DFT results

DFT-r2SCAN predicts that Mg2ZrAg (space group P4/mmm) has a computed band gap of 0.0 eV.
DFT-r2SCAN predicts that IrPt3Pb4(011) surface (space group P21/m, No. 11) has a work function of 4.3 eV.
DFT-HSE06 gives chalcopyrite silver indium ditelluride ((100) in-plane biaxial strain of -2.4%, no out-of-plane cell relaxation) a computed smallest direct gap of 1.082 eV, an energy relative to the unstrained cell of 11.30 meV/atom and a mean in-plane stress, positive in tension of -2.329 GPa. Measurements on unstrained AgInTe2 (I-42d) find a smallest direct gap of 1.12 eV (300 K, absorption).
DFT-r2SCAN predicts that the (10-1) surface of Ca2CuTaO6 (space group P21/c) has a surface energy of 1.4 J/m².
DFT-r2SCAN predicts that Zn3SeS2 (space group Cc, No. 9) has a vibrational free energy (50 K) of 35 meV/atom, a vibrational free energy (100 K) of 32 meV/atom, a vibrational free energy (200 K) of 14 meV/atom, a vibrational free energy (298 K) of -13 meV/atom, a vibrational free energy (600 K) of -141 meV/atom and a vibrational free energy (1000 K) of -368 meV/atom.
HSE06 with spin–orbit coupling predicts that RhSnS (space group P21/c, No. 14) has a undoped conductivity over relaxation time (best conducting, 300 K) of 0.00019 ×10¹⁸ per Ω m s, a undoped conductivity over relaxation time (best conducting, 600 K) of 0.090 ×10¹⁸ per Ω m s, a undoped conductivity over relaxation time (best conducting, 900 K) of 0.88 ×10¹⁸ per Ω m s, a undoped conductivity over relaxation time (second, 300 K) of 0.00017 ×10¹⁸ per Ω m s, a undoped conductivity over relaxation time (second, 600 K) of 0.076 ×10¹⁸ per Ω m s and a undoped conductivity over relaxation time (second, 900 K) of 0.76 ×10¹⁸ per Ω m s.
DFT-r2SCAN gives Cs2BaOsO6 (space group Fm-3m, No. 225) a shear modulus of 32.0 GPa, a Young's modulus of 83.2 GPa, a Poisson ratio of 0.30, a density of 6.26 g/cm³, a hydrostatic bulk modulus of 70.1 GPa and a universal anisotropy index of 0.66.
r²SCAN+U predicts that NaFePO4 (sodium iron(II) phosphate) (space group Pnma, No. 62) has an electron density of states mass of 33 m_e, an effective density of conduction states at 300 K of 4.7e+21 per cm³, a distance to the next conduction band of its spin of 0.00 eV, a hole mass of 28 m_e, a hole density of states mass of 19 m_e and an effective density of valence states at 300 K of 2.1e+21 per cm³.
r²SCAN+rVV10 predicts that La4NTeSe2 (space group Cmcm, No. 63) has a states at the Fermi level per eV per atom of its element (La 5d) of 1.04, a states at the Fermi level per eV per atom of its element (La 4f) of 0.13, a states at the Fermi level per eV per atom of its element (N 2p) of 0.12, a states at the Fermi level per eV per atom of its element (Te 5s) of 0.012, a states at the Fermi level per eV per atom of its element (Te 5p) of 0.032 and a states at the Fermi level per eV per atom of its element (Se 4p) of 0.069.
r²SCAN+U shifted to the HSE06 gap predicts that Mg30ZnNiO32 (space group P4/mmm, No. 123) has an onset of direct absorption at 1 per μm of 5.99 eV, a computed onset above band gap of 0.32 eV, an onset of direct absorption at 10 per μm of 6.84 eV, a direct absorption at 589 nm of 0.00 per μm and an efficiency of an ideal solar cell 0.5 μm thick by direct absorption of 0.0 %.
r²SCAN+rVV10 gives monoclinic As2Te3(100) covered by orthorhombic Ca2Al2O5(110) a work of separation of 0.32 J/m², a shortest distance across of 2.75 Å and an interface dipole of 0.11 eV.
HSEsol gives ordered Mg0.25Hg0.75S (space group P-43m, No. 215) a computed least direct gap of 1.28 eV, a density of 6.43 g/cm³ and an energy above competing phases of 20 meV/atom.
r²SCAN+rVV10 with HSE06 band edges predicts that trigonal Nd2O2Se(0001) covered by tetragonal TlInTe2(110) (remark: 4f levels left out) has a valence offset (film less substrate) of 0.31 eV and a conduction offset (film less substrate) of -1.76 eV.
r²SCAN+U gives CsFe2P5O16 (space group Pc, No. 7) a computed least direct gap of 2.99 eV.
r²SCAN+U predicts that Rb4BaMn3F12 (space group Im-3m, No. 229) has a net magnetic moment of 0.0 μB per atom.
HSE06 with spin–orbit coupling gives p-type carriers in Al3O3N (space group R-3m, No. 166) a Seebeck coefficient at 600 K (doping 1e+18 per cm³) of 808 μV/K, a Seebeck coefficient at 600 K (doping 1e+19 per cm³) of 609 μV/K, a Seebeck coefficient at 600 K (doping 1e+20 per cm³) of 412 μV/K and a Seebeck coefficient at 600 K (doping 1e+21 per cm³) of 225 μV/K.
DFT-r2SCAN predicts that La6ZnIn5 (space group Cmmm, No. 65) has an elastic constant (C44) of 39.3 GPa, an elastic constant (C55) of 40.6 GPa and an elastic constant (C66) of 8.7 GPa.
DFT-PBEsol predicts that Cu3In4 (space group Cmmm) has a lowest optical phonon at the zone centre (negative if imaginary) of 25.20 cm⁻¹.
DFT-HSE06 gives MnO (space group P63mc) (on the lattice of CdO) a lowest optical phonon at the zone centre (negative if imaginary) of 111.3 cm⁻¹.
DFT-HSE06 gives a vacant Ga site in AgCuGa2Se4 (space group I-4, No. 82) (2d site at (0, 0.5, 0.75)) (remark: further charges may be stable) a transition level above valence band (-2/-3) of 1.01 eV and a transition level below conduction band (-2/-3) of 0.29 eV.
optB86b-vdW gives YSbTe4 (space group P4/nmm, No. 129) a density of 6.73 g/cm³, an energy above competing phases of 37 meV/atom and a states at Fermi level of 0.29 per eV per atom.
M05-2X predicts that ordered Si0.5Ge0.5 (space group P3m1, No. 156) (+1.5% biaxial strain parallel to (0001)) has a computed band gap of 2.6 eV. Measurements on Si0.5Ge0.5 (alloy, amorphous) find an optical gap of 1.45 eV (film, hydrogenated a-Si,Ge:H, about 50 at.% Ge, glow discharge, Tauc plot).
DFT (LDA) predicts that TiS2 (titanium disulphide) (space group C2/m, No. 12) has a computed band gap of 0.0 eV. In experiments on TiS2 (P-3m1), the band gap is 0.3 eV (give or take 0.1, an indirect gap, at an unstated temperature, by angle-resolved photoemission, on a nearly stoichiometric sample).
DFT-r2SCAN gives SrTiO3 (strontium titanium trioxide) (space group Amm2, No. 38) a volume of 12 Å³ per atom. In the lab, SrTiO3 (Pm-3m) shows a volume of 11.85 Å³/atom (diffraction).